DFT results

- BiSiTe3(10-13) surface (P-31m), outermost layer Te, subsurface Te, a half layer of Si2Te2, Bi, Te and Te: r2SCAN+rVV10 outward shift δz of outer Te atoms with respect to mid-slab -0.07 angstrom
- ScZrZn3 (Cmcm): r2SCAN average Bader charge of Sc 1.39 e, average Bader charge of Zr 1.37 e, average Bader charge of Zn -0.92 e
- CaCuScTe2S (Cmcm): r2SCAN energy above the convex hull 70 meV atom⁻¹, cohesive energy 4.32 eV per atom, density 5.11 g/cm³, SOC-corrected formation energy -1.394 eV per atom
- K8I4BrCl3 (R-3m): r2SCAN+rVV10 energy above the convex hull 16 meV atom⁻¹, cohesive energy 3.10 eV per atom, density 2.83 g/cm³, SOC-corrected formation energy -1.928 eV per atom
- Cu3NiCl8 (C2/m): r2SCAN+U+rVV10 energy above the convex hull 16 meV atom⁻¹, density 3.60 g/cm³
- Na3Ag3CdBr8 (R-3m): r2SCAN+rVV10 shifted to the HSE06 gap photon energy at which the direct absorption coefficient reaches 1 μm⁻¹ 4.52 eV, computed onset–gap separation (E_onset − E_gap) 0.94 eV, photon energy at which the direct absorption coefficient reaches 10 μm⁻¹ 5.27 eV, absorption coefficient at 589 nm from direct transitions 0.00 per μm, ideal solar cell efficiency for a 0.5 μm thick absorber with direct absorption only 0.1 %
- La2Cu2In(110) surface (P4/mbm), outermost layer a half layer of In, subsurface La: r2SCAN vacuum work function 3.5 eV
- Li2GeS3 (lithium metathiogermanate) (Cmc21): r2SCAN energy above the convex hull 0.0 meV atom⁻¹, cohesive energy 3.68 eV per atom, density 2.47 g/cm³
- celestine (strontium sulfate) (Pnma): HSEsol a-axis lattice constant 8.278 angstrom, unit-cell parameter b 5.322 angstrom, c-axis length 6.820 angstrom [lab value: a = 8.36 Å (synchrotron powder XRD, on the paper's own axes)]
- Rb3La2PuO6 (C2/m): r2SCAN average electron effective mass 0.88 m_0
- π-ytterbium borate(010) surface: r2SCAN E_vac − E_VBM 6.5 eV
- CaCu2Sn (P63/mmc): r2SCAN Im ε_inter at ħω = 0.5 eV 26, Im ε_inter at ħω = 0.75 eV 18, Im ε_inter at ħω = 1 eV 14, Im ε_inter at ħω = 1.25 eV 16, Im ε_inter at ħω = 1.5 eV 20, Im ε_inter at ħω = 2 eV 10
- RbHoGeS3 (P21/m): r2SCAN+rVV10 (remark: 4f levels left out) energy above the convex hull 36 meV atom⁻¹, density 4.25 g/cm³
- Nb2MoO8 (P1), hole carriers: r2SCAN with spin–orbit coupling thermopower S with 1e+18 carriers/cm³ at 300 K 664 μV K⁻¹, thermopower S with 1e+19 carriers/cm³ at 300 K 466 μV K⁻¹, thermopower S with 1e+20 carriers/cm³ at 300 K 270 μV K⁻¹, thermopower S with 1e+21 carriers/cm³ at 300 K 96 μV K⁻¹
- TlAgPbCl4 (P21/m): r2SCAN+rVV10 average Bader charge of Tl 0.76 e, average Bader charge of Ag 0.53 e, average Bader charge of Pb 1.34 e, average Bader charge of Cl -0.66 e
- Ta2V5 (I4/mmm): r2SCAN heat of formation 0.0 eV per atom
- grossular (Ca3Al2Si3O12): r2SCAN energy above the convex hull 0.0 meV atom⁻¹, cohesive energy 6.39 eV per atom, density 3.60 g/cm³ [lab value: density 3.65 g/cm³ (grossular, single crystal)]
- MnTeSe4 (C2/m), at T = 300 K: r2SCAN+rVV10 κ-weighted median phonon group velocity for transport along the least conductive direction 0.89 km/s, median lifetime of heat-carrying phonons along the direction of lowest thermal conductivity 36 ps
- LaPd3(110)/InGaP2(100) [zincblende (110)] stack: r2SCAN+rVV10 (remark: this method failed a lab check: work of separation) work of separation 2.43 J/m^2
- Ag3(SeO4)F (P-43m): r2SCAN linear pressure coefficient of E_g -26.8 meV/GPa, computed band gap volume deformation potential 1.92 eV, computed logarithmic volume derivative of the minimum direct bandgap 1.22 eV, bulk modulus −V(∂P/∂V) 71.5 GPa
- TaNbAsP (Pc), neutral arsenic vacancy defect (site 2 of 2), calculated in a cell of 32 atoms: HSE06 computed gap between the highest occupied and lowest unoccupied levels 0.000 eV
- NaMgHf3N5 (Cm): r2SCAN net magnetization 0.0 Bohr magnetons per atom
- BaTaF7 (Pa-3), hafnium on the tantalum site: r2SCAN with HSE06 band edges ZPL energy for electron capture by the 0 charge state 6.14 eV, structural relaxation energy after a defect of charge 0 captures an electron 2.43 eV, average phonon energy for electron capture in charge state 0 48 meV, lower-bound Huang-Rhys factor for capture of an electron by the defect with charge 0 50.1, emission peak energy for radiative electron capture in charge state 0 3.72 eV
- Zr3Fe8Ga (R3m): r2SCAN volume 14 Å3/atom
- Zr3TiZn8 (P3m1): r2SCAN ω_p 3.18 eV, RMS Fermi velocity 3.58 ×10⁵ m/s, ρ_0 × λ 19.0 ×10⁻¹⁶ Ω m², plasma frequency along the direction where it is lowest 3.15 eV, largest principal value of ω_p 3.23 eV, ρλ along the most favorable axis 17.0 ×10⁻¹⁶ Ω m²
- TbFeO3 (terbium orthoferrite) (Pnma): PBEsol+U (remark: of the electrons alone, at long wavelengths, on the crystal relaxed again in that, with a U of 3.5 eV on Fe) refractive index 2.54, double refraction 0.0748
- InS(010)/CdTe(110) heterojunction: r2SCAN+rVV10 with HSE06 band edges hole barrier from the film into the substrate -0.37 eV, electron barrier from the substrate into the film 0.22 eV
- La2InCuSi2 (P-6m2): SCAN heat of formation -0.6 eV per atom
- La3FeInS7(10-10) surface (P63), outermost layer a half layer of Fe, subsurface S, S, S, La, LaS, InS, La, S, S, S, S, La, InS, LaS, La, S, S, S, 2 Fe and S, from the bulk band edges: HSE06 E_vac − E_CBM 3.3 eV
- Pb2ThF8 (C2/m): r2SCAN+rVV10 energy above the convex hull 38 meV atom⁻¹, cohesive energy 5.24 eV per atom, density 8.27 g/cm³, SOC-corrected formation energy -3.386 eV per atom
- MnInCr2O6 (P1): r2SCAN+U elastic modulus c44 94.6 GPa, elastic modulus c55 114 GPa, elastic modulus c66 91.4 GPa, elastic modulus c14 -18.8 GPa, elastic modulus c15 -3.0 GPa, elastic modulus c16 14.3 GPa
- Cd(0001) bonded to Pb-terminated PbTiO3(100): r2SCAN+rVV10 (remark: this method failed a lab check: a work of adhesion's change between two substrates) work of separation 0.55 J/m^2, effective work of adhesion min(W_sep, 2γ_metal) 0.55 J/m^2, θ_c 79 deg